According to r2SCAN meta-GGA, zincblende Sn0.5Ge0.5 (+1.6% (001) biaxial strain) has a near-Fermi-level density of states (DOS, window half-width ≈ 0.2 eV) of 0.019 states/eV per atom, a strain energy per atom of 3.855 meV per atom and an avg. in-plane stress (+ = tension) of 1.410 GPa.
At the PBE+D3(BJ) level, NaAlSi (#129) (+1% (001) biaxial strain) shows a near-Fermi-level density of states (DOS, window half-width ≈ 0.2 eV) of 0.136 states/eV per atom, a strain energy per atom of 1.352 meV per atom and an avg. in-plane stress (+ = tension) of 1.116 GPa.
At the r2SCAN meta-GGA level, CrB-type VB (Cmcm) shows a near-Fermi-level density of states (DOS, window half-width ≈ 0.2 eV) of 0.275 states/eV per atom, an average Fermi velocity of 4.123 10⁵ m/s, an unscreened plasma energy averaged over polarisation directions of 4.078 eV and a ⟨ρλ⟩ (orientational average) of 13.85 10⁻¹⁶ Ω m².
At the r2SCAN meta-GGA level, alpha-zirconium (#194) shows a near-Fermi-level density of states (DOS, window half-width ≈ 0.2 eV) of 0.839 states/eV per atom, an average Fermi velocity of 3.435 10⁵ m/s, an unscreened plasma energy averaged over polarisation directions of 4.041 eV, a basal-plane Drude plasma energy ħω_p of 3.920 eV, a c-axis unscreened plasma energy of 4.274 eV and a ⟨ρλ⟩ (orientational average) of 14.61 10⁻¹⁶ Ω m².
At the GGA-PBE level, RhCu (Pmma) (-2.4% uniaxial strain along [010]) shows a near-Fermi-level density of states (DOS, window half-width ≈ 0.2 eV) of 1.264 states/eV per atom, an average Fermi velocity of 2.634 10⁵ m/s, a spin polarisation near the Fermi level of -10.25 % and a maximum atom-resolved spin moment of 0.612 Bohr magnetons.
At the GGA-PBEsol level, a (110) film of YPbPS (about 12 Å thick (on the ordered crystal's own axes)) (remark: doubtful) shows a near-Fermi-level density of states (DOS, window half-width ≈ 0.2 eV) of 0.077 states/eV per atom.
According to RPBE, rocksalt zirconium(III) nitride has a near-Fermi-level density of states (DOS, window half-width ≈ 0.2 eV) of 0.346 states/eV per atom, an average Fermi velocity of 9.902 10⁵ m/s, an unscreened plasma energy averaged over polarisation directions of 8.603 eV and a ⟨ρλ⟩ (orientational average) of 6.772 10⁻¹⁶ Ω m². In the lab, ZrN (Fm-3m) shows a plasma energy of 8.07 eV (film, 295 K, Drude-Lorentz fit to published optical spectra).
At the GGA-PBE level, TiMoC (#156) shows a near-Fermi-level density of states (DOS, window half-width ≈ 0.2 eV) of 0.620 states/eV per atom and an average Fermi velocity of 2.048 10⁵ m/s.
At the DFT-LDA level, hcp elemental thallium shows a near-Fermi-level density of states (DOS, window half-width ≈ 0.2 eV) of 0.393 states/eV per atom and an average Fermi velocity of 12.05 10⁵ m/s.
At the GGA-PBEsol level, CrMoN2 (P3m1) shows a near-Fermi-level density of states (DOS, window half-width ≈ 0.2 eV) of 0.543 states/eV per atom.
At the GGA-PBEsol level, NiRhAl2 (#123) (keeping the TiRhAl2 lattice) shows a near-Fermi-level density of states (DOS, window half-width ≈ 0.2 eV) of 0.370 states/eV per atom, an average Fermi velocity of 7.198 10⁵ m/s, a maximum atom-resolved spin moment of 0.000 Bohr magnetons, an unscreened plasma energy averaged over polarisation directions of 6.205 eV, a basal-plane Drude plasma energy ħω_p of 5.060 eV and a c-axis unscreened plasma energy of 8.018 eV.
According to GGA-PBEsol, LaTe (lanthanum monotelluride) (#194) (remark: doubtful) has a near-Fermi-level density of states (DOS, window half-width ≈ 0.2 eV) of 0.751 states/eV per atom.